DFT results

TlPbSbBr₆ (space group #163) / r2SCAN+rVV10 / electrons per atom (filled shells, Tl 6s): 2.0 / band centre from the valence band top (filled shells, Tl 6s): -3.95 eV / electrons per atom (filled shells, Tl 6p): 0.8 / electrons per atom (filled shells, Pb 6s): 2.0 / band centre from the valence band top (filled shells, Pb 6s): -6.99 eV / electrons per atom (filled shells, Pb 6p): 1.4
BiTi4S8 (space group C2) / hybrid DFT (HSE06) / sizes of the largest moments within atomic spheres (Ti): 0.66 μB
beta-Ga2O3 (space group C2/m), Li on Ga's site next to S on O's site / PBE0 / binding energy (positive if they attract) (Li_Ga(0) + S_O(+2) → Li_Ga–S_O(+2)): 4.23 eV / binding energy (positive if they attract) (Li_Ga(-2) + S_O(+2) → Li_Ga–S_O(0)): 2.29 eV / binding energy (positive if they attract) (Li_Ga(-2) + S_O(0) → Li_Ga–S_O(-2)): 0.31 eV
Pd2GaAl8 (space group C2/m) / DFT (r2SCAN) / resistivity times mean free path along worst axis: 23.4 ×10⁻¹⁶ Ω m²
Ba₃Sb₂S₇ (space group #15), barium vacancy (V_Ba), site 8f at 0.13 0.26 0.44, in the growth that favours it most / r2SCAN+rVV10 with HSE06 band edges (remark: further charges may be stable) / formation energy with Fermi level in mid gap: 1.48 eV
Ti5Mo4Zn (space group P4/mmm) / DFT (r2SCAN) / width of hyperbolic range: 0.00 eV / mean interband ε2 from 800 to 2500 nm: 44
amorphous Si65Sr35 oxynitride with 36% N / r2SCAN+rVV10 (remark: a learned potential made the glass) / density: 3.469 g/cm³ / Young's modulus: 90.786 GPa / mean coordination of the cations: 5.000 / mean bond length: 2.142 Å / formation energy: -2.419 eV/atom
RbTlHgCl₆ (space group #149) / r2SCAN+rVV10 / nearest neighbours (Tl–Cl): 2.61 Å / nearest neighbours (Hg–Cl): 2.67 Å / nearest neighbours (Rb–Cl): 3.23 Å
BaSrPt (space group P3m1), (11-20) surface, 11.0 Å film / hybrid DFT (HSE06) / work function: 2.4 eV
LuCuAl (space group #194) / r2SCAN+SOC / formation energy: -0.4 eV/atom
YLu₂Au₃ (space group #123) / hybrid DFT (HSE06) (remark: doubtful: it includes the strain energy of another functional's geometry) / formation energy: -0.9 eV/atom
ScTa₃Mn₈ (space group #8) / DFT (r2SCAN) / states at the Fermi level per eV per atom of its element (Sc 3d): 0.47 / states at the Fermi level per eV per atom of its element (Ta 5d): 0.79 / states at the Fermi level per eV per atom of its element (Mn 3d): 0.53
barium titanate (001) (space group #15), 11.9 Å film / DFT (r2SCAN) / surface energy: 0.6 J/m2
AuAsS (space group #29), substitutional chlorine impurity at the sulfur site (Cl_S) / hybrid DFT (HSE06) (remark: further charges may be stable) / transition level above valence band (+1/-1): 0.59 eV / transition level below conduction band (+1/-1): 0.26 eV
Sr₂V₀.₂₅Ir₀.₇₅O₄ (space group #139), substitutionally disordered alloy / r2SCAN+U / volume: 14 Å³/atom
LiInS2 (space group R-3m) / hybrid DFT (HSE06) / calculated band gap: 2.6 eV; vs lab value: LiInS2 (Pna21): band gap 3.59 eV (298 K)
YPdAl₄ (space group #63) / DFT (r2SCAN) / interband ε2 (3 eV): 17 / interband ε2 (5 eV): 7.0
LaAu₄In₂ (space group #139) / DFT (r2SCAN) / elastic constant (C11): 174 GPa / elastic constant (C12): 77.4 GPa / elastic constant (C13): 67.2 GPa / elastic constant (C33): 155 GPa / elastic constant (C44): 20.3 GPa / elastic constant (C66): 21.6 GPa
In₂S₂Te (space group #160) / rVV10 (remark: without LO-TO splitting) / highest zone-center phonon frequency: 244 cm-1
Bi₄As₂Se₃ (space group #164) / r2SCAN+rVV10 / exfoliation energy: 19.2 meV/Å² / exfoliation energy: 32 meV/atom / layer ionisation energy: 5.75 eV
monoclinic hafnium oxide (space group #14), magnesium–tungsten complex (Mg_Hf–W_Hf) / DFT (r2SCAN) / transition level above valence band (0/-1): 2.70 eV / transition level above valence band (-1/-2): 3.31 eV / transition level above valence band (-2/-3): 4.64 eV
F-43m ZnTe(110) on I-42d AgAlTe2(110), fit 2 / hybrid DFT (HSE06) (remark: this method missed its lab check) / valence offset (film less substrate): -0.14 eV / conduction offset (film less substrate): -0.07 eV
In6N2PAs3 (space group P3m1) / MACE-MPA-0 (machine-learned potential) / lowest optical phonon at the zone centre (negative if imaginary): 26.24 cm⁻¹
YPb₂SbO₆ (space group #12) / hybrid DFT (HSE06) / volume: 14 Å³/atom; vs lab value: YPb2SbO6 (C2/c): volume 14.33 Å³/atom (300 K, diffraction)
C₁₄H₂₀O₆ (space group #2) / r2SCAN+rVV10 / gap slope with pressure: -105 meV/GPa / calculated gap slope with log volume: 1.19 eV / calculated least direct gap slope with log volume: 1.21 eV / hydrostatic bulk modulus: 11.3 GPa
MoFeP₂ (space group #194) / DFT (r2SCAN) / log moment slope with log volume: 1.59 / hydrostatic bulk modulus: 187 GPa
BaCaCdPAs (100) (space group #36), 8.7 Å film / hybrid DFT (HSE06) / calculated band gap: 1.3 eV
CsRb₂MoCl₆ (space group #59) / r2SCAN+U+rVV10 / mean Bader basin volume (Cs): 37.4 Å³ / mean Bader basin volume (Rb): 28.2 Å³ / mean Bader basin volume (Mo): 13.9 Å³ / mean Bader basin volume (Cl): 32.4 Å³
KAgCoCl5 (space group C2/c) / r2SCAN+U+rVV10 / mean Bader basin volume (K): 21.4 Å³ / mean Bader basin volume (Ag): 16.8 Å³ / mean Bader basin volume (Co): 12.8 Å³ / mean Bader basin volume (Cl): 31.0 Å³
In₂Al₃P₃As₂ (010) (space group #8), 8.1 Å film / HISS+SOC / calculated smallest direct gap: 2.433 eV
amorphous Ge29As12Te59 / r2SCAN+rVV10 (remark: a learned potential made the glass; its conductivities tend to be high) / Cahill-Pohl minimum thermal conductivity at 300 K: 0.26 W/(m K) / Cahill-Pohl minimum thermal conductivity at high temperature: 0.27 W/(m K) / longitudinal speed of sound: 2.34 km/s / transverse speed of sound: 1.28 km/s
Rb₂Th₂S₅ (space group #64), at 600 K / r2SCAN+rVV10 / median speed (heat carriers along the best direction): 1.8 km/s / median lifetime (heat carriers along the best direction): 5.9 ps